According to hybrid DFT (HSE06), M-YTaO4 in C2/c has an enthalpy of formation of -3.40 eV per atom. In the lab, it shows a formation enthalpy of -2067 kJ/mol, or -3.571 eV/atom (powder, 298 K, oxide melt solution calorimetry).

At the r²SCAN+rVV10 level, BaSb2 in P21/m, #11 shows an elastic shear modulus of 18.5 GPa, a Young's modulus of 47.0 GPa, a Poisson ratio of 0.27, a density of 5.97 g/cm^3, a bulk modulus (K) of 32.6 GPa and a universal elastic anisotropy index of 1.1.

At the DFT (r2SCAN) level, an Al substitutional on In (AlIn) in a-O60In40 (Δμ_Al = 0 (fcc), Δμ_In = 0 (tetragonal), EF − E_VBM = 0, site average) (remark: the same calculation in HSE06 failed its lab check; a learned potential made the glass) shows an E_f (q = +1) of -3.21 eV and an E_f (q = 0) of -3.28 eV.

According to DFT (r2SCAN), AuCuGa4 in P4/mmm, #123 has a ħω_p of 7.17 eV, a r.m.s. Fermi speed of 10.7 ×10⁵ m/s, a ρ0λ product of 11.0 ×10⁻¹⁶ Ω m², an ωp,min of 6.60 eV, a max. plasma freq. of 7.44 eV and a resistivity–mean free path product along the best axis of 10.3 ×10⁻¹⁶ Ω m².

According to WC, Co4Al3Ge in Pmmm (-1% uniaxial strain along [001]) has a magnetic moment of 0.16 μ_B/atom.

At the DFT (r2SCAN) level, In2O8PaV in Cmmm, #65 shows a valence-band separation Ev1 − Ev2 of 0.03 eV.

According to MACE-MPA-0 (machine-learned potential), AlGaSe5 in I-4 has a min. optical phonon freq. at Γ (imag. as negative) of -42.14 cm-1.

According to DFT (r2SCAN), Mg2Y deposited on Cd2SeTe(001) has an interfacial energy of -1.51 J m-2.